AlSb in F-43m / r2SCAN and r2SCAN+rVV10 / highest linear electro-optical (Pockels) coefficient: 2.14 pm/V / maximum electro-optic figure of merit n³r: 69.1 pm/V / largest n³r divided by the dielectric constant along the field: 6.04 pm/V / n: 3.186 [experiment: refractive index 3.2 (optical region)]
Na2PdS2 in Cmc21 / r²SCAN / highest linear electro-optical (Pockels) coefficient: 3.44 pm/V / maximum electro-optic figure of merit n³r: 62.4 pm/V / largest n³r divided by the dielectric constant along the field: 4.42 pm/V
BGO (Bi4Ge3O12) / r²SCAN / highest linear electro-optical (Pockels) coefficient: 1.09 pm/V / maximum electro-optic figure of merit n³r: 9.36 pm/V / largest n³r divided by the dielectric constant along the field: 0.61 pm/V / n: 2.051 [experiment: refractive index 2.15 (quoted scintillator value)]
ZnGa2SeS3 in P1 / r²SCAN / highest linear electro-optical (Pockels) coefficient: 3.50 pm/V / maximum electro-optic figure of merit n³r: 49.5 pm/V / largest n³r divided by the dielectric constant along the field: 5.48 pm/V
LaCuO3 in Ama2 / r²SCAN / highest linear electro-optical (Pockels) coefficient: 9.13 pm/V / maximum electro-optic figure of merit n³r: 141 pm/V / largest n³r divided by the dielectric constant along the field: 9.77 pm/V
LaSeF in P-6m2 / r²SCAN / highest linear electro-optical (Pockels) coefficient: 6.81 pm/V / maximum electro-optic figure of merit n³r: 91.4 pm/V / largest n³r divided by the dielectric constant along the field: 5.99 pm/V
AgCu2NbSe4 in P-42m / r2SCAN and r2SCAN+rVV10 / highest linear electro-optical (Pockels) coefficient: 0.62 pm/V / maximum electro-optic figure of merit n³r: 10.4 pm/V / largest n³r divided by the dielectric constant along the field: 1.52 pm/V
Sr2CuO2Cl in R-3m / r²SCAN / highest linear electro-optical (Pockels) coefficient: 0.00 pm/V / maximum electro-optic figure of merit n³r: 0.00 pm/V / largest n³r divided by the dielectric constant along the field: 0.00 pm/V
ordered Ga0.5Al0.5P in P-4m2 / r²SCAN / highest linear electro-optical (Pockels) coefficient: 1.30 pm/V / maximum electro-optic figure of merit n³r: 31.4 pm/V / largest n³r divided by the dielectric constant along the field: 3.00 pm/V
CsDySiS4 in P212121 / r2SCAN and r2SCAN+rVV10 / highest linear electro-optical (Pockels) coefficient: 0.70 pm/V / maximum electro-optic figure of merit n³r: 6.05 pm/V / largest n³r divided by the dielectric constant along the field: 0.65 pm/V
W2SeS3 in P-6m2 / r2SCAN and r2SCAN+rVV10 / highest linear electro-optical (Pockels) coefficient: 0.08 pm/V / maximum electro-optic figure of merit n³r: 4.27 pm/V / largest n³r divided by the dielectric constant along the field: 0.32 pm/V
TeSe2 in P21 / r2SCAN and r2SCAN+rVV10 / highest linear electro-optical (Pockels) coefficient: 29.7 pm/V / maximum electro-optic figure of merit n³r: 1252 pm/V / largest n³r divided by the dielectric constant along the field: 58.2 pm/V